Calculated properties

At the r2SCANh level, rhombohedral Bi3KO6 (R3, rhombohedral) shows a magnetic moment of 0.00 μB per atom.
At the DFT (PBEsol) level, tetragonal AlCuTi2 (P4mm, tetragonal) shows a phonon-limited resistivity at 300 K of 58.5 μΩ cm.
According to r2SCAN+U, orthorhombic Cl6Mn2Ni (Pnnm, orthorhombic) has a largest altermagnetic splitting of 0.31 eV, a mean altermagnetic splitting of 0.068 eV and a lead of the best altermagnetic order over the best other of 7.6 meV per magnetic atom.
At the r2SCAN, of the electrons alone, at long wavelengths level, Ba3In2N4 (C2/c) shows a refractive index of 2.656 and a birefringence of 0.136.
At the r2SCAN with spin-orbit coupling, by independent particles and with the shift to HSE06's gap level, rhombohedral Ba7Be2O6Te3 (R-3m, rhombohedral) (gap: HSE06, wavelength: 589, thickness: 500) shows a spread of the onset of absorption between polarisations with spin-orbit coupling of 0.00 eV, an absorption coefficient at 589 nm with spin-orbit coupling of 0.00 per μm, a limiting solar efficiency of a film 500 nm thick with spin-orbit coupling of 1.8 %, an electronic permittivity by independent particles with spin-orbit coupling of 4.25 and a Abbe number with spin-orbit coupling of 12.2.
According to r2SCAN+D4, monoclinic I2Lu2OS (P21/m, monoclinic) has a formation energy of -2.42 eV per atom.
According to r2SCAN+D4, tetragonal BrCPa (P4/nmm, tetragonal) has a density of 8.46 g/cm³ and an energy above competing phases of -131 meV/atom.
At the DFT (r2SCAN) level, γ-VH2 (Fm-3m) shows a density of 4.79 g/cm³, a cohesive energy of 3.35 eV/atom and a states at Fermi level of 0.44 per eV per atom. In experiments on it, the density is 4.51 g/cm³ and the cohesive energy is 3.42 eV per atom.
According to GFN1-xTB (tight binding), zinc-blende GaAs (F-43m) (+1.5% biaxial strain in the (001) plane) has a volume of 24.4 Å³ per atom. In the lab, unstrained GaAs (F-43m) shows a volume of 22.59 Å³/atom (diffraction).
At the DFT (r2SCAN) level, tetragonal BeBrCs3I4 (I4/mcm, tetragonal) shows a volume of 44.8 Å³ per atom.
According to PBEsol+DMFT at 600 K, rhombohedral CuFeO2 (double counting: following, kelvin: 600) has a magnetic ions' share of the states at the poorer edge of the gap by DMFT, taken as 0 if there is no gap or a wide band sets it of 15 %.
At the DFT (r2SCAN) level, orthorhombic AuMg2 (Pnma, orthorhombic) shows a formation energy of -0.52 eV per atom.
At the rigid-ion Morse (force field) level, rhombohedral AlO3Sc (R3c, rhombohedral) shows a volume of 10.0 Å³ per atom. Experimentally, AlO3Sc (Pnma) has a volume of 9.30 Å³/atom (283 K, diffraction).
According to DFT (PBE), tetragonal CdS2Zn (P-4m2, tetragonal) has a volume of 22.9 Å³ per atom.
According to r2SCAN+rVV10, tetragonal F2MoO4Re (P4/mmm, tetragonal) has a formation energy of -2.05 eV per atom.
According to DFT (r2SCAN), monoclinic F7IMn (C2/m, monoclinic) has a density of 3.89 g/cm³, an energy above competing phases of 163 meV/atom and a cohesive energy of 3.18 eV/atom.
According to PBEsol, harmonic, tetragonal Cs4O5U (I4/m, tetragonal) has a lowest optical phonon at Γ (negative if imaginary) by PBEsol of 44 cm⁻¹, a highest phonon at Γ without the LO shift by PBEsol of 644 cm⁻¹, a lowest phonon among the waves that double the cell (negative if imaginary) by PBEsol of 13 cm⁻¹, a most imaginary phonon (negative, or 0 if there is none) by PBEsol of 0 cm⁻¹, a top of the phonon spectrum by PBEsol of 700 cm⁻¹ and a mean phonon frequency by PBEsol of 198 cm⁻¹.
According to DFT (r2SCAN), trigonal BiGaMg2S5 (P3m1, trigonal) (gap: HSE06, wavelength: 500, thickness: 500) has a theoretical Kane energy of the transition across the least direct gap of 0.62 eV.
At the DFT (r2SCAN) level, rhombohedral Ba2NiO6Ta (R-3m, rhombohedral) (remark: the magnetic order is undecided) shows a magnetic moment of 0.00 μB per atom.
At the DFT (r2SCAN) level, YAl2B2 (I4/mmm) shows a theoretical band gap of 0.00 eV.
At the DFT (PBEsol) level, NaZnPO4 (P21/c) shows a formation energy of -2.13 eV per atom.
At the G₀W₀@r2SCAN (with r2SCAN's spin-orbit coupling added) level, tetragonal AuF4Na (I4/mcm, tetragonal) shows a theoretical least direct gap by G0W0 with spin-orbit coupling of 6.21 eV and a theoretical excess of the least direct gap over the band gap by G0W0 with spin-orbit coupling of 0.00 eV.
At the spin-polarised G₀W₀@r2SCAN (with PBE+U's spin-orbit coupling added) level, rutile MnO2 (start: r²SCAN) shows a splitting of the conduction edge between the spins by G0W0 from r2SCAN with spin-orbit coupling of 0.00 eV and a margin from the conduction edge up to the lowest empty d level by G0W0 from r2SCAN with spin-orbit coupling of 0.00 eV.
According to DFT (r2SCAN), tetragonal InPtRh2 (I4/mmm, tetragonal) has a theoretical band gap of 0.00 eV.